DFT results

[PET-OMAD-S (machine-learned potential)] Al₂PdLi (space group Fm-3m): shear modulus (VRH average) = 45.42 GPa, E_Hill = 118.8 GPa, elastic tensor component C11 = 123.4 GPa, elastic tensor component C12 = 92.32 GPa, elastic tensor component C44 = 89.63 GPa, Poisson's ratio νH in the Hill approximation = 0.307
[GGA-PBEsol] 3C-SiC (space group F-43m), -2.4% biaxial strain in the (001) plane: shear modulus (VRH average) = 191.3 GPa, E_Hill = 457.4 GPa, strain energy Es = 17.18 meV atom⁻¹, mean in-plane stress (negative in compression) = -11.24 GPa, Poisson's ratio νH in the Hill approximation = 0.196 [experimental value: unstrained SiC (zinc blende (3C, beta), F-43m): shear modulus = 192 GPa (quoted earlier experiment); unstrained SiC (β, F-43m): Young's modulus = 410 GPa (whisker), Poisson's ratio = 0.19]
[GGA-PBEsol] HgCd₃Te₄ (space group P-43m): shear modulus (VRH average) = 14.47 GPa, E_Hill = 38.96 GPa, elastic tensor component C11 = 53.74 GPa, elastic tensor component C12 = 36.46 GPa, elastic tensor component C44 = 20.44 GPa
[PET-OMAD-S (machine-learned potential)] MoTa₃ (space group Fm-3m): shear modulus (VRH average) = 34.65 GPa, E_Hill = 98.10 GPa, highest Gamma-point phonon wavenumber of the calculated cell = 203.9 cm^-1, enthalpy of mixing ΔH_mix with respect to pure Im-3m molybdenum and Im-3m tantalum = -63.88 meV atom⁻¹, Poisson's ratio νH in the Hill approximation = 0.416, polycrystalline longitudinal elastic wave velocity vl = 3.914 km s⁻¹
[GGA-PBEsol] BaH2 (space group Fm-3m): shear modulus (VRH average) = 17.77 GPa, E_Hill = 44.67 GPa, elastic tensor component C11 = 50.84 GPa, elastic tensor component C12 = 20.56 GPa, elastic tensor component C44 = 19.77 GPa
[r2SCAN+D3(BJ)] AlP (space group Pa-3): shear modulus (VRH average) = 59.17 GPa, E_Hill = 145.7 GPa, elastic tensor component C11 = 166.0 GPa, elastic tensor component C12 = 52.77 GPa, elastic tensor component C44 = 60.93 GPa
[GGA-PBEsol] HgCd₃Se₄ (space group P-43m): shear modulus (VRH average) = 14.64 GPa, E_Hill = 40.15 GPa, highest Gamma-point phonon wavenumber of the calculated cell = 182.8 cm^-1, energy of mixing ΔE_mix (reference states: HgSe and CdSe, both in space group F-43m) = 3.702 meV atom⁻¹, Poisson's ratio νH in the Hill approximation = 0.371, polycrystalline longitudinal elastic wave velocity vl = 3.384 km s⁻¹
[MACE-MPA-0 (machine-learned potential)] YAlN2 (space group P3m1): shear modulus (VRH average) = 31.02 GPa, E_Hill = 85.93 GPa, elastic tensor component C11 = 175.5 GPa, elastic tensor component C12 = 85.27 GPa, elastic tensor component C13 = 97.20 GPa, elastic tensor component C33 = 221.8 GPa
[MACE-MPA-0 (machine-learned potential)] Si₃Ge₅ (space group P-43m): shear modulus (VRH average) = 43.35 GPa, E_Hill = 109.3 GPa, elastic tensor component C11 = 117.2 GPa, elastic tensor component C12 = 55.80 GPa, elastic tensor component C44 = 54.63 GPa, Poisson's ratio νH in the Hill approximation = 0.261
[PET-MAD-S 1.6 (machine-learned potential)] SiTiN2 (space group R-3m): shear modulus (VRH average) = 214.0 GPa, E_Hill = 502.9 GPa, elastic tensor component C11 = 553.9 GPa, elastic tensor component C12 = 173.8 GPa, elastic tensor component C13 = 69.16 GPa, elastic tensor component C33 = 592.5 GPa
[WC] MgZn2Se3 (space group I-4m2): shear modulus (VRH average) = 19.45 GPa, E_Hill = 52.29 GPa, elastic tensor component C11 = 89.26 GPa, elastic tensor component C12 = 30.59 GPa, elastic tensor component C13 = 47.75 GPa
[GGA-PBE] cadmium(II) oxide (space group Fm-3m): shear modulus (VRH average) = 43.40 GPa, E_Hill = 116.9 GPa, elastic tensor component C11 = 179.3 GPa, elastic tensor component C12 = 100.9 GPa, elastic tensor component C44 = 46.47 GPa, Poisson's ratio νH in the Hill approximation = 0.347
[PET-OMat-S+D3(BJ) (machine-learned potential)] GaIn₃S₄ (space group P3m1), at the lattice parameters of In₃GaSe₄: shear modulus (VRH average) = 8.00 GPa, E_Hill = 17.54 GPa, elastic tensor component C11 = 58.81 GPa, elastic tensor component C12 = 9.40 GPa, elastic tensor component C13 = -2.32 GPa, elastic tensor component C33 = 0.48 GPa
[GGA-PBEsol] SnPbS₂ (space group R-3m): shear modulus (VRH average) = 33.62 GPa, E_Hill = 85.01 GPa, elastic tensor component C11 = 102.5 GPa, elastic tensor component C12 = 30.43 GPa, elastic tensor component C13 = 47.02 GPa, elastic tensor component C33 = 87.35 GPa
[PET-OMAD-S (machine-learned potential)] wurtzite indium(III) antimonide: shear modulus (VRH average) = 19.27 GPa, E_Hill = 50.66 GPa, elastic tensor component C11 = 70.78 GPa, elastic tensor component C12 = 33.95 GPa, elastic tensor component C13 = 29.22 GPa, elastic tensor component C33 = 83.71 GPa [experimental value: InSb (F-43m): shear modulus = 22.1 GPa (isotropic average of measured elastic constants); InSb (zincblende, F-43m): Young's modulus = 61.9 GPa (isotropic polycrystal average)]
[SevenNet-l3i5 (machine-learned potential)] Co₆MoTi (space group P-6m2): shear modulus (VRH average) = 59.24 GPa, E_Hill = 162.5 GPa, elastic tensor component C11 = 289.4 GPa, elastic tensor component C12 = 192.4 GPa, elastic tensor component C13 = 148.2 GPa, elastic tensor component C33 = 349.4 GPa
[PET-OMAD-S (machine-learned potential)] inverse perovskite InLa₃N: shear modulus (VRH average) = 30.99 GPa, E_Hill = 80.44 GPa, elastic tensor component C11 = 124.5 GPa, elastic tensor component C12 = 37.23 GPa, elastic tensor component C44 = 24.57 GPa, Poisson's ratio νH in the Hill approximation = 0.298
[LDA] B1 lead(II) selenide: shear modulus (VRH average) = 31.56 GPa, E_Hill = 80.07 GPa, elastic tensor component C11 = 147.7 GPa, elastic tensor component C12 = 12.63 GPa, elastic tensor component C44 = 17.91 GPa, Poisson's ratio νH in the Hill approximation = 0.269 [experimental value: shear modulus = 25.3 GPa (rock salt, ultrasonic sound velocity), Young's modulus = 64.8 GPa, C11 = 117.8 GPa (cubic, single crystal, 298 K), C12 = 19 GPa (cubic), C44 = 15.9 GPa (rock salt, 298 K), Poisson's ratio = 0.27 (polycrystal)]
[GGA-PBEsol] ZnCdSe₂ (space group P-4m2), -1% axial strain in the [001] direction: shear modulus (VRH average) = 20.54 GPa, E_Hill = 55.19 GPa, elastic tensor component C11 = 91.35 GPa, elastic tensor component C12 = 33.42 GPa, elastic tensor component C13 = 51.06 GPa
[PET-OMAD-S (machine-learned potential)] HfSiS (space group P4/nmm): shear modulus (VRH average) = 86.94 GPa, E_Hill = 215.1 GPa, elastic tensor component C11 = 243.3 GPa, elastic tensor component C12 = 96.69 GPa, elastic tensor component C13 = 78.58 GPa, elastic tensor component C33 = 234.9 GPa
[PET-OMat-S (machine-learned potential)] In₄Sb₂AsP (space group P-42m): shear modulus (VRH average) = 21.94 GPa, E_Hill = 56.19 GPa, highest Gamma-point phonon wavenumber of the calculated cell = 261.5 cm^-1, energy of mixing ΔE_mix (reference states: In₄Sb₃As and In₄AsP₃, both in space group P-43m) = 22.95 meV atom⁻¹, Poisson's ratio νH in the Hill approximation = 0.280, Vickers hardness predicted by an empirical model = 3.313 GPa
[GGA-PBEsol] TiTaAg2 (space group P-6m2): shear modulus (VRH average) = 45.45 GPa, E_Hill = 123.5 GPa, elastic tensor component C11 = 220.8 GPa, elastic tensor component C12 = 156.1 GPa, elastic tensor component C13 = 75.71 GPa, elastic tensor component C33 = 252.3 GPa
[PET-OMAD-S (machine-learned potential)] GaAl₃N₄ (space group P-4m2): shear modulus (VRH average) = 110.5 GPa, E_Hill = 277.8 GPa, elastic tensor component C11 = 369.2 GPa, elastic tensor component C12 = 56.28 GPa, elastic tensor component C13 = 147.6 GPa, elastic tensor component C33 = 275.1 GPa
[PET-OMAD-S (machine-learned potential)] delafossite InCuO2 (space group R-3m): shear modulus (VRH average) = 32.90 GPa, E_Hill = 91.15 GPa, elastic tensor component C11 = 176.1 GPa, elastic tensor component C12 = 80.08 GPa, elastic tensor component C13 = 101.5 GPa, elastic tensor component C33 = 332.3 GPa